Reported measurements

H10C5N2Cl2 (Pnma, Z = 4, 173 K, diffraction) by measurement -> unit cell volume 768 Å³
K3Li2Nb5O15 (P4bm, 50 atoms per cell, K2O:Li2O:Nb2O5 = 28.9:18.1:53.0 mol%) by measurement -> unit cell volume 634 Å³
HoTiGe (P4/nmm, Z = 2, diffraction) by measurement -> unit cell volume 122 Å³
Ag2PHO4 (P3112, 24 atoms per cell, diffraction) by measurement -> unit cell volume 299 Å³
FeCl3 (R-3, hexagonal axes, 24 atoms per cell, diffraction) by measurement -> unit cell volume 553 Å³
Ce2O3 (hexagonal, P-3m1, 5 atoms per cell) by measurement -> unit cell volume 80 Å³
Pd (fcc, Fm-3m, 4 atoms per cell) by measurement -> unit cell volume 59 Å³
CoC5N2H5S2 (P21/c, Z = 4, 150 K, diffraction) by measurement -> unit cell volume 723 Å³
Li2C4N2H6S4O11F4 (P-1, Z = 2, 223 K, diffraction) by measurement -> unit cell volume 842 Å³
Ga4Li5 (trigonal, P-3m1, 9 atoms per cell, X-ray diffraction) by measurement -> unit cell volume 137 Å³
Gd2Hf2O7 (ordered cubic pyrochlore, Fd-3m, Z = 8, powder XRD) by measurement -> unit cell volume 1160 Å³
NaNbO3 (perovskite (E2_1), Pm-3m, Z = 1, indexed as cubic perovskite type) by measurement -> unit cell volume 59 Å³
TaMnP (Pnma, Z = 4, single crystal, 293 K, single-crystal X-ray diffraction) by measurement -> unit cell volume 156 Å³
FeS (P-62c, Z = 12, 294 K, diffraction) by measurement -> unit cell volume 362 Å³
GdB4 (UB4 type, P4/mbm, Z = 4) by measurement -> unit cell volume 205 Å³
Fe12PbO19 (P63/mmc, 64 atoms per cell, diffraction) by measurement -> unit cell volume 668 Å³
Ba5LiNb4O15 (R-3m, hexagonal axes, Z = 3, 298 K, diffraction) by measurement -> unit cell volume 1040 Å³
Rb4Pb9 (P21/m, 52 atoms per cell, diffraction) by measurement -> unit cell volume 2090 Å³
Pr2CuO4 (I4/mmm, 14 atoms per cell, 298 K, X-ray powder diffraction) by measurement -> unit cell volume 192 Å³
KZnF3 (Pm-3m, 5 atoms per cell) by measurement -> unit cell volume 67 Å³
TaAlNi2 (Fm-3m, 16 atoms per cell) by measurement -> unit cell volume 212 Å³
TaSnO3 (Pm-3m, Z = 1, diffraction) by measurement -> unit cell volume 58 Å³
YbVO4 (I41/amd, Z = 4, powder) by measurement -> unit cell volume 310 Å³
Co(OH)2 (CdI2 type, P-3m1, 5 atoms per cell) by measurement -> unit cell volume 42 Å³
AuGa2 (Fm-3m, Z = 4, polycrystal, X-ray diffraction) by measurement -> unit cell volume 225 Å³
EuH6C6O8 (P-1, Z = 2, 296 K, diffraction) by measurement -> unit cell volume 442 Å³
TiAl2 (r-TiAl2, HfGa2 type, I41/amd, Z = 8) by measurement -> unit cell volume 383 Å³
Pd2Si (C22, P-62m, 9 atoms per cell) by measurement -> unit cell volume 125 Å³
USeO5 (P21/m, 14 atoms per cell, diffraction) by measurement -> unit cell volume 213 Å³
BaSF (C2/m, Z = 4, 293 K, diffraction) by measurement -> unit cell volume 272 Å³
CoSiO3 (Pbca, 80 atoms per cell, diffraction) by measurement -> unit cell volume 850 Å³
NH10PbC3O3I3 (C2, 84 atoms per cell, 293 K, diffraction) by measurement -> unit cell volume 1320 Å³